formula & symmetry & case & method & onset of strong absorption (10 per μm) [eV] & reflectance at 589 nm [%] & refractive index at 589 nm & extinction coefficient at 589 nm & refractive index at 193 nm & extinction coefficient at 193 nm & expt. \\
\hline
α-carbon monoxide & - & under uniaxial strain of -2.4% in the [001] direction & DD-RSH-CAM & 12.96 & 1.548 & 1.284 & 0.000 & 1.316 & 0.000 & CO (P213): refractive index = 1.3 (film, at 632.8 nm, 20 K, laser interferometry) \\
Ag$_{2}$HfBr$_{5}$I & I4mm & - & rev-vdW-DF2 & 2.535 & 19.58 & 2.577 & 0.151 & 1.835 & 1.074 & - \\